compound, symmetry, case, theory, remark, result, expt.
LiTl2SrI5, Cmc21, -, r²SCAN+rVV10, -, E_f -1.27 eV/atom, -
Ba₃CeV₂O₉, "C2, #5", -, r²SCAN+U, -, hole eff. mass (7° from [101̄]) 8.4 m_0; hole mass along the b-axis 20 m_0; hole eff. mass (12° from [101]) 36 m_0, -
Fe₅Ni₃, "Cmmm, #65", -, r²SCAN, -, V/N 11.4 A^3/atom, -
NiAs-type barium monoxide, "P6₃/mmc, #194", "barium-site cerium (CeBa), in the growth that favours it most", r²SCAN with HSE06 band edges, further charges may be stable, defect formation energy at the valence band maximum (q = +3) -5.29 eV; defect formation energy at the valence band maximum (q = +2) -5.64 eV; defect formation energy at the valence band maximum (q = +1) -3.14 eV, -
NbMn₄Pt, "F4̄3m, #216", -, r²SCAN, -, "ħω_p (intraband, unscreened) 2.20 eV; lowest bulk plasmon energy 10.91 eV; localised surface plasmon Q factor (−ε_1/ε_2) for 633 nm light 0.01; solar absorptance at zero transmittance 39 %; daylight transmission at 10 nm thickness 15 %; interband ε_2 averaged over 800–2500 nm 47", -
Ru(101̄0) grown on Sr₂TiO₄(001), -, -, r²SCAN+rVV10, this method failed a lab check: work of separation, work of separation 1.26 J m⁻², -
PtC₁₀N₂H₈Br₂Cl₂, "P1̄, #2", -, r²SCAN+rVV10, -, V_zz at the N nucleus -3.85 ×10²¹ V/m²; quadrupole asymmetry parameter for nitrogen 0.04; N quadrupolar coupling magnitude 1.90 MHz; N NQR frequency ν_NQR (highest line) 1.45 MHz; V_zz at the Br nucleus 77.9 ×10²¹ V/m²; quadrupole asymmetry parameter for bromine 0.08, -
K₄P₂O₆·4H₂O, "Cc, #9", -, r²SCAN, -, VB1–VB2 splitting 0.00 eV, -
Ca₂Pt₄Ga₃Ge, "P4̄m2, #115", -, r²SCAN, -, ρλ along the worst axis 35.4 ×10⁻¹⁶ Ω m², -
HfZr₂CN₂, "I4mm, #107", -, GGA-PBEsol, -, wavenumber of the lowest-lying optical phonon at the Brillouin zone centre (negative if imaginary) 147.7 cm^-1; basal-plane resistivity due to electron-phonon scattering at 300 K 10.87 μΩ·cm; phonon-limited electrical resistivity ρ_c at 300 K 18.73 μΩ·cm; dimensionless electron–phonon coupling λ_el-ph 0.454; mean free path of electrons at 300 K 8.925 nm, -
Bi₂OS₂, "P4/nmm, #129", -, HSE06, -, calculated band-gap energy 1.30 eV, "optical gap = 0.99 eV (from a Tauc plot that assumes a direct transition, at an unstated temperature, by diffuse reflectance, on a powder)"
ordered Sr₀.₅Ca₀.₅Al₂O₄, "Imm2, #44", -, r²SCAN, -, shear modulus G 54.0 GPa; tensile modulus 137 GPa; negative ratio of transverse to axial strain 0.26; D_calc 3.40 g/cc; bulk modulus of elasticity 95.9 GPa; universal anisotropy factor A_U 0.13, -